{"formula": "BaF6Nb", "sg": "No. 2", "xc": "r²SCAN", "Neel temperature [K]": 0.78, "mean field temperature [K]": 1.7, "Curie Weiss temperature [K]": -1.5}
{"formula": "SrCuMg30O32", "sg": "P4/mmm", "xc": "r²SCAN", "volume [Å³/atom]": 9.6}
{"formula": "Ge3La10P3", "sg": "No. 189", "xc": "r²SCAN", "volume [Å³/atom]": 28.9}
{"formula": "Ta3FeCo7Sn", "sg": "R3m", "case": "at 12 GPa", "xc": "r²SCAN", "density of states within about 0.4 eV of the Fermi level [states/eV per atom]": 0.985, "spin polarisation near the Fermi level [%]": -21.85, "largest spin moment on one atom [μB]": 2.116}
{"formula": "BiGdO4", "sg": "No. 15", "xc": "r²SCAN", "energy of formation [eV/atom]": -2.15}
{"formula": "CdCsTbTe3", "sg": "No. 63", "xc": "r²SCAN+rVV10", "hole mass (along a) [m_e]": 0.21, "hole mass (along c) [m_e]": 1.1, "hole mass (along b) [m_e]": 2.2}
{"formula": "CsCu2I3", "sg": "Cmcm", "xc": "r²SCAN+D4", "lattice constant a [Å]": 10.129, "lattice constant b [Å]": 13.216, "lattice constant c [Å]": 6.218, "measured": "a = 10.505, b = 13.147, c = 6.072 Å (diffraction, on the paper's own axes)"}
{"formula": "P2_1/c SrNb2O6(010) on a F-43m ZnSe(110) substrate", "xc": "r²SCAN+rVV10 with HSE06 band edges", "valence offset (film less substrate) [eV]": -2.40, "conduction offset (film less substrate) [eV]": -0.229}